Simulation summary

## SrAuP (P213)
PBEsol results
V/N: 23.4 A^3/atom

## Sc2RuCuGa4 (Amm2, no. 38)
r²SCAN results
average net Bader charge per Sc atom: 1.57 e
average net Bader charge per Ru atom: -1.26 e
average net Bader charge per Cu atom: -0.75 e
average net Bader charge per Ga atom: -0.28 e

## Sc2SeS (R-3m), (10-17) surface
LDA results
specific surface energy: 0.98 J/m2

## wurtz-stannite Cu2CdSiS4, H at an interstitial site (H_i), in the growth environment that most promotes this defect
r2SCAN with HSE06 band edges results
formation energy ΔEf with the Fermi level at the center of the bandgap: 2.01 eV

## Y2Au2Zn (Cmmm)
HSE06 results
lowest zone-center optical phonon frequency (negative if imaginary): 63.26 cm-1

## Li4CdN2 (C2/m, no. 12)
r2SCAN+D4 results
remark: doubtful
effective mass of electrons: 0.62 m₀

## Ba4B11O20F (Cmc21, no. 36)
r²SCAN results
remark: has imaginary modes
optical permittivity ε_opt: 2.68
optical refractive index: 1.64
Δn: 0.014
normal-incidence reflectance below the band gap: 0.058
electronic polarizability: 37.4 Å³ per formula unit
wavenumber of the highest-lying longitudinal polar phonon: 1453 cm-1

## RbAu (Pm-3m), (100) surface, ending in half a plane of Au over Rb, from the bulk band edges
r²SCAN results
surface EA: 4.28 eV

## Al5P2As2Sb (C2, no. 5)
r²SCAN results
bulk modulus B: 77 GPa

## CuGe2As3 (Cc, no. 9)
r²SCAN results
heat of formation: -0.06 eV/atom

## Ca2Rh3PtAs4 (P-4m2, no. 115)
r²SCAN results
plasma energy: 3.78 eV
vF,rms: 4.22 ×10⁵ m/s
resistivity–mean free path product (ρλ): 15.7 ×10⁻¹⁶ Ω m²
minimum plasma frequency: 1.93 eV
ωp,max: 4.42 eV
ρ0λ along the best axis: 11.5 ×10⁻¹⁶ Ω m²

## C11H10O3N2S (Cm)
r2SCAN+rVV10 results
V/N: 9.5 A^3/atom
lab value: volume 10.10 Å³/atom (293 K, diffraction)

## Ba3SrNb2O9 (P-3m1, no. 164), -3% biaxial strain parallel to (10-10)
HSE06 results
computed direct band gap: 4.513 eV
strain energy per atom: 15.73 meV per atom
avg. in-plane stress (+ = tension): -5.467 GPa

## TiF4 (Fdd2, no. 43)
PBEsol results
lowest zone-center optical phonon frequency (negative if imaginary): 72.13 cm-1
average high-frequency dielectric constant: 2.592
direction-averaged n(0): 1.610

## Ni14GeAs (P4/mmm)
r²SCAN results
plasma energy: 3.50 eV
vF,rms: 2.25 ×10⁵ m/s
resistivity–mean free path product (ρλ): 11.7 ×10⁻¹⁶ Ω m²
minimum plasma frequency: 3.33 eV
ωp,max: 3.58 eV
ρ0λ along the best axis: 11.4 ×10⁻¹⁶ Ω m²

## ScPd2Cu3 (C2/c, no. 15)
r²SCAN results
electric field gradient Vzz at Sc: -1.30 ×10²¹ V/m²
quadrupole asymmetry parameter for scandium: 0.86
absolute value of eQV_zz/h at the scandium nucleus: 6.89 MHz
highest Sc NQR frequency: 1.36 MHz
electric field gradient Vzz at Pd: 8.50 ×10²¹ V/m²
quadrupole asymmetry parameter for palladium: 0.81

## BeZn3Te4 (I-42m, no. 121), Bi substitutional on Te (Bi_Te), 1 in every 16 substituted
HSE06 results
computed largest Eg near the Fermi energy: 2.079 eV
computed gap between the highest occupied and lowest unoccupied levels: 0.000 eV

## ZnMnGa4S8 (P-4), at 300 K
r²SCAN results
frequency at 50% cumulative lattice thermal conductivity for 100 nm grains: 60 cm-1
frequency at 90% cumulative lattice thermal conductivity for 100 nm grains: 98 cm-1

## BaSn2S4 (Pnma, no. 62)
r2SCAN+rVV10 results
ΔE_hull: 102 meV per atom
cohesive energy per atom: 4.09 eV/atom
density: 3.80 g/cm^3
formation enthalpy with spin-orbit coupling: -1.022 eV/atom

## β-Si3N4 (P63/m), Hf on Si's site
HSE06 results
remark: some electrons of Hf_Si(-2) may be the host's own; shallow levels aren't counted
minimum stable charge: -2 e

## BaCaSnSb2 (Cmc21, no. 36)
r2SCAN+rVV10 results
average Bader volume of Ba: 30.6 Å^3
average Bader volume of Ca: 15.6 Å^3
average Bader volume of Sn: 32.2 Å^3
average Bader volume of Sb: 48.1 Å^3

## chalcopyrite CuBSe2, -3% biaxial strain parallel to (100)
PET-OMat-S (machine-learned potential) results
V/N: 16.7 A^3/atom

## In3Al4As6Sb (Imm2)
PET-MAD-S 1.6 (machine-learned potential) results
bulk modulus B: 61 GPa

## PdCuAuIn (F-43m, no. 216)
r²SCAN results
palladium 4d occupation number per atom: 9.4
occupied Pd 4d band centre relative to EF: -2.95 eV
copper 3d occupation number per atom: 9.8
occupied Cu 3d band centre relative to EF: -2.50 eV
gold 5d occupation number per atom: 9.6
occupied Au 5d band centre relative to EF: -5.19 eV

## CaAl2O4 (P21/m, no. 11), N substitutional on O (N_O), crystallographic site 2e, x/a = 0.14, y/b = 0.25, z/c = 0.07
r2SCAN with HSE06 band edges results
remark: further charges may be stable
(3+/+) CTL below the CBM: 6.50 eV
(+/0) CTL above the VBM: 1.03 eV
(+/0) CTL below the CBM: 5.85 eV
(0/−) CTL above the VBM: 2.40 eV
(0/−) CTL below the CBM: 4.48 eV

## BS2 (P21/c), B vacancy, site 4e at 0.02 0.13 0.25
HSE06 results
(+/0) CTL above the VBM: 0.51 eV
(+/0) CTL below the CBM: 2.76 eV
(0/−) CTL above the VBM: 1.45 eV
(0/−) CTL below the CBM: 1.82 eV

## RbNiInCl6 (P312, no. 149)
HSE06 results
heat of formation: -1.47 eV/atom

## CeRhPbH2 (P63/mmc)
r²SCAN results
(ρλ)_max (worst transport axis): 23.8 ×10⁻¹⁶ Ω m²
current spin polarization: 0.0 %

## Sr4BiSbO (I4mm), holes
r2SCAN+SOC results
remark: The undoped crystal's own electrons and holes change the coefficient by 10 μV/K or more up to 10¹⁸ per cm³ at 900 K, and the second set's often at heavier doping and lower temperature too. Those values hang on the gap, and on giving electrons and holes the same relaxation time. r2SCAN usually makes a gap too narrow. HSE06 gives these bands a gap of 1.11 eV
Seebeck coefficient (1e+18 cm⁻³ doping, 300 K): 406 uV/K
Seebeck coefficient (1e+19 cm⁻³ doping, 300 K): 220 uV/K
Seebeck coefficient (1e+20 cm⁻³ doping, 300 K): 86 uV/K
Seebeck coefficient (1e+21 cm⁻³ doping, 300 K): 21 uV/K

## WPt8 (I4/mmm)
GFN1-xTB (tight binding) results
remark: without LO-TO splitting
ω_max(Γ): 150 cm-1

## Ag7NiF12 (R-3, no. 148)
r2SCAN+U results
remark: may be too low, without LO-TO splitting
upper limit of the phonon spectrum: 404 cm-1

## K3WBr2Cl6 (C2/m, no. 12)
r2SCAN+U+rVV10 results
hole effective density of states (Nv) at 300 K: 2.1e+20 per cm³
splitting between the top valence band and the next same-spin band: 0.00 eV
splitting between the highest spin-up and highest spin-down valence states: 0.01 eV